P3S2TeY6 (space group C2/m, #12), [100], [010] shear strain component = +1.12%; DFT (PBEsol); DOS near EF (about ±0.4 eV): 0.330 states/eV per atom; strain-induced change in total energy: 0.528 meV/atom; tangential stress: 0.667 GPa
Nb2PdTa (space group P4mm, #99); r2SCAN meta-GGA; absorption cross section per particle volume (C_abs/V) for a small sphere immersed in water, 400 to 700 nm: 12 μm²/μm³; absorption cross section per particle volume (C_abs/V) for a small sphere immersed in water, 700 to 1350 nm: 3.5 μm²/μm³
Fe2La3Sn4 (space group C2/m, #12); r2SCAN meta-GGA; DOS(EF): 0.53 per eV per atom
COTeTh2 (space group I-4m2, #119); HSE06 hybrid DFT; calculated lowest direct bandgap: 1.81 eV
CuGa2La (space group Cmmm, #65); r2SCAN meta-GGA; ΔHf: -0.57 eV atom⁻¹
Ra2AmWO6 (space group Fm-3m); r2SCAN+U; L* value: 27; a* value: -6; CIELAB yellow-blue coordinate b*: -19; chroma C*: 20
O4TiV (space group Cmmm, #65); HSE06 hybrid DFT; calculated energy band gap: 2.26 eV
CsCl-type CoTi; r2SCAN meta-GGA; shear modulus: 90 GPa; Young's modulus: 226 GPa [expt.: shear modulus 54 GPa, Young's modulus 143 GPa]
AcIn2Mg2 (space group I4/mmm, #139); r2SCAN meta-GGA; 6d-projected local density of states at the Fermi level per eV per actinium atom: 0.68; 5f-projected local density of states at the Fermi level per eV per actinium atom: 0.060; 5s-projected local density of states at the Fermi level per eV per indium atom: 0.017; 5p-projected local density of states at the Fermi level per eV per indium atom: 0.33
CeYCu2O2Te2 (space group P4mm); HSE06 hybrid DFT; calculated energy band gap: 2.01 eV
Lu2Ge2O7 (space group C2/m); r2SCAN meta-GGA; NN Ge–O separation: 1.74 Å; NN Lu–O separation: 2.19 Å
In2LaPd2 (space group P2_1/m, #11); r2SCAN meta-GGA; optical dielectric constant (real part, 633 nm): -7.0; absorptive part ε2 of the complex permittivity for 633 nm light: 14
AmO6Rb6 (space group R-3, #148); r2SCAN meta-GGA; O quadrupolar coupling constant CQ (absolute value): 3.62 MHz; highest O NQR frequency: 1.07 MHz
Al2F9Sc (space group P-3m1, #164), (10-10)-oriented surface, half a layer of F termination above AlF, 2 F and ScF, from the bulk band edges; r2SCAN meta-GGA; E_vac − E_VBM: 11.31 eV
bromapatite (BrCa5O12P3); r2SCAN meta-GGA; bulk modulus B0: 78 GPa
TlHCO2 (space group Pnna, #52), copper in an interstitial position (Cu_i); r2SCAN with HSE06 band edges (remark: further charges may be stable); charge-state transition level (2+/1+) referenced to the VBM: 0.49 eV; charge-state transition level (2+/1+) under the CBM: 3.92 eV; charge-state transition level (1+/1-) referenced to the VBM: 3.16 eV; charge-state transition level (1+/1-) under the CBM: 1.25 eV
Zn3NbAu4 (space group P4/mmm); PET-MAD-S 1.6 (machine-learned potential); minimum optical phonon frequency ω_min at the Γ point (imaginary modes negative): 40.69 1/cm
LaZnPO (space group P4/nmm), at 300 K; r2SCAN meta-GGA; lattice thermal conductivity: 7.9 W/mK; lattice thermal conductivity κ_pure of isotopically pure material: 8.1 W/mK; lattice contribution to the thermal conductivity with 100 nm grains: 5.5 W/mK; lattice thermal diffusivity (D_lat): 3.9 mm²/s; constant-volume heat capacity: 2.04 MJ/(m³ K); specific-heat-weighted anharmonic phonon linewidth in percent of frequency: 2.0
ilmenite-type MgSnO3 (space group R-3), interstitial Mg; HSE06 hybrid DFT (remark: further charges may be stable); charge-state transition level (2+/1+) referenced to the VBM: 4.33 eV; charge-state transition level (2+/1+) under the CBM: 0.18 eV; charge-state transition level (1+/0) referenced to the VBM: 4.47 eV; charge-state transition level (1+/0) under the CBM: 0.04 eV
hexagonal ZnO(11-20) on a tetragonal ZnGeP2(100) substrate; r2SCAN+rVV10; interface separation energy: 1.49 J/m^2; minimum distance across the interface d_min: 1.79 Å; interfacial dipole: 0.65 eV
F6HgW (space group R-3m, #166); DFT (PBEsol); calculated energy band gap: 1.37 eV
Ga5MgZn (space group P4/mmm, #123); r2SCAN meta-GGA; spectral width of the hyperbolic regime: 0.00 eV; average interband contribution to Im(ε) in the 800–2500 nm range: 60
Ca2O4Pb (space group Pbam, #55); r2SCAN meta-GGA; bulk modulus B0: 118 GPa
C2/m Ni3Sn4(20-1) on P63/mmc CaIn2P2(0001); r2SCAN+rVV10; minimum distance across the interface d_min: 2.50 Å; interfacial dipole: -0.08 eV